Calculated properties

InGa4As2Sb3 (R3m), +1.5% uniaxial strain along [0001]; r2SCAN meta-GGA (remark: without LO-TO splitting); highest-frequency Γ mode without LO–TO splitting: 249 cm⁻¹
BaMgTe2O7 (Ama2, No. 40); r2SCAN meta-GGA (remark: without LO-TO splitting); highest-frequency Γ mode without LO–TO splitting: 803 cm⁻¹
cubic InP(110) with a monoclinic NbAs2(001) overlayer; r2SCAN+rVV10 with HSE06 band edges (remark: this method failed a lab check: a barrier's change between two metals on one substrate); Schottky barrier Φn: 0.649 eV; Schottky barrier Φp: 0.733 eV
ordered K0.25Li0.75BO2 (R-3, No. 148); r2SCAN meta-GGA; calculated minimum direct band gap: 6.05 eV
chalcopyrite cadmium tin arsenide; HSE06 hybrid DFT; calculated band gap: 0.3 eV; vs observed: band gap 0.26 eV (chalcopyrite)
AlVTe2O8 (P21/c), on the r2SCAN+rVV10 structure; LC-ωPBE; calculated minimum direct band gap: 9.16 eV; vs observed: band gap 2.9 eV (UV-vis diffuse reflectance)
Mn2SCl2 (C2/m, No. 12), neutral point defect V_{Mn}, 30-atom cell, from the pure elements; r2SCAN+rVV10; E_f: 3.3 eV
ZrOTe (P4/nmm); r2SCAN meta-GGA; calculated band gap: 0.9 eV
Mg2PdGa3 (P63/mmc, No. 194); r2SCAN meta-GGA; volume: 17 Å^3/atom
C12H20MnN6O8S2 (C2/m); r2SCAN+rVV10; average Bader charge of Mn: 1.60 e; average Bader charge of C: 0.40 e; average Bader charge of O: -0.96 e; average Bader charge of N: -0.95 e; average Bader charge of H: 0.33 e; average Bader charge of S: 0.17 e
orthorhombic strontium stannate (Pnma, No. 62); r2SCAN meta-GGA; E_above_hull: 0.0 meV per atom; E_coh per atom: 5.20 eV atom⁻¹; D_calc: 6.37 g cm⁻³; spin-orbit-corrected formation energy per atom: -2.477 eV atom⁻¹; vs observed: density 6.56 g/cm³ (orthorhombic, powder, X-ray density)
K2UGeO6 (P42/m, No. 84); r2SCAN meta-GGA; K0: 64 GPa